tetragonal intermetallic Nb2CoCu [No. 139], under uniaxial strain of +3% in the [110] direction by MACE-MPA-0 (machine-learned potential) -> energy relative to the unstrained cell 4.308 meV/atom, uniaxial stress, positive in tension 2.835 GPa
cubic intermetallic Fe2CoAl [No. 216] by r²SCAN -> volume 12 Å³ per atom
tetragonal Y2FeIrSi2 (yttrium iron iridium silicide) [No. 115] by r²SCAN -> plasma frequency 2.54 eV, rms Fermi velocity 3.26 ×10⁵ m/s, resistivity times mean free path 26.2 ×10⁻¹⁶ Ω m², lowest plasma frequency 2.31 eV, highest plasma frequency 2.66 eV, resistivity times mean free path along best axis 23.7 ×10⁻¹⁶ Ω m²
orthorhombic HgZnS2 (mercury zinc sulfide) [No. 26], (100)-oriented surface, outermost layer ZnS, subsurface HgS, from the bulk band edges by HSE06 -> surface electron affinity 4.8 eV
rhombohedral Ba3Te2 (barium telluride) [No. 166] by r2SCAN+rVV10 -> volume 50 Å³ per atom
tetragonal HgTe (mercury telluride) [No. 136], (001) in-plane biaxial strain of +0.5% by r²SCAN -> strain normal to the (001) plane -0.436 %
HgCdTeSe [R3m], V on Cd's site by r2SCAN+rVV10 with HSE06 band edges (remark: further charges may be stable) -> transition level above valence band (+1/0) 0.36 eV, transition level below conduction band (+1/0) 0.04 eV
KBaSiO3(OH) [P21] by r²SCAN -> mean Bader charge (K) 0.85 e, mean Bader charge (Ba) 1.64 e, mean Bader charge (H) 0.62 e, mean Bader charge (Si) 3.29 e, mean Bader charge (O) -1.60 e
monoclinic intermetallic TiAu6In [No. 12] by r²SCAN -> states at Fermi level with spin-orbit coupling 0.27 per eV per atom
orthorhombic Al2In3N2P3 [No. 44] by PBEsol -> bulk modulus 98 GPa
monoclinic BiICl4 [No. 15] by r2SCAN+rVV10 -> hole mass (at 9° from [101]) 1.8 m_e, hole mass (along b) 2.6 m_e, hole mass (at 15° from [10−1]) 5.7 m_e
monoclinic C6H5CuN4O2S [No. 14] by r2SCAN+rVV10 shifted to the HSE06 gap -> refractive index at long wavelengths 2.01, electronic permittivity 4.06, refractive index at 589 nm 2.17, birefringence at long wavelengths 0.634, birefringence at 589 nm 0.754, onset of direct absorption at 1 per μm 2.32 eV
orthorhombic intermetallic FeNi4Pt3 [No. 71] by r²SCAN -> magnetisation 0.88 T, spin polarisation at Fermi level -71 %
tetragonal intermetallic VRh2Pt [No. 123] by r²SCAN -> plasma frequency 5.01 eV, rms Fermi velocity 4.08 ×10⁵ m/s, resistivity times mean free path 8.78 ×10⁻¹⁶ Ω m², lowest plasma frequency 4.92 eV, highest plasma frequency 5.18 eV, resistivity times mean free path along best axis 8.22 ×10⁻¹⁶ Ω m²
tetragonal intermetallic ScPd4Zn5 [No. 123] by r²SCAN -> mean Bader charge (Sc) 1.36 e, mean Bader charge (Pd) -0.52 e, mean Bader charge (Zn) 0.14 e
tetragonal GaAlY4Ca2O2 [No. 139] by mBEEF -> density of states within about 0.4 eV of the Fermi level 0.431 states/eV per atom, energy of mixing from CaY2AlO and CaY2GaO in the P4/mmm structure 0.096 meV/atom
Y3Bi2Te [Immm] by r2SCAN+rVV10 -> shear modulus 37.7 GPa, Young's modulus 94.2 GPa, Poisson ratio 0.25, density 7.39 g/cm³, hydrostatic bulk modulus 62.7 GPa, universal anisotropy index 1.4
V3Si on a Si(001) substrate by r2SCAN with HSE06 band edges (remark: this method failed its lab check) -> electron barrier 0.45 eV, hole barrier 0.66 eV
tetragonal HfO2, (100) in-plane biaxial strain of -1.2% by r²SCAN (remark: without LO-TO splitting) -> top optical phonon 683 cm⁻¹ [experiment: unstrained HfO2 (P21/c): highest zone-centre phonon 773 cm⁻¹ (Raman scattering)]
orthorhombic In5P3Te3 [No. 25] by r2SCAN+rVV10 -> permittivity at 633 nm (ε1) 13, permittivity at 633 nm (ε2) 4.0
rhombohedral MgCN2 [No. 166] by the Bethe-Salpeter equation for an X-ray absorption spectrum (on r2SCAN's bands) -> cross-section at the first peak of the C K edge by the Bethe-Salpeter equation 14.5 Mb
SrMoO4(112) with a CuZn(110) overlayer by r2SCAN+rVV10 -> spacing 1.61 Å
HfTaNb2 [Fm-3m] by r²SCAN -> volume 19 Å³ per atom
Y3NiIn3Sn2 [P-62m] by r²SCAN -> electrons per atom (filled shells, Y 4d) 2.1, band centre from the Fermi level (filled shells, Y 4d) -2.32 eV, electrons per atom (filled shells, Ni 3d) 8.9, band centre from the Fermi level (filled shells, Ni 3d) -1.97 eV, electrons per atom (filled shells, In 5s) 1.1, band centre from the Fermi level (filled shells, In 5s) -6.17 eV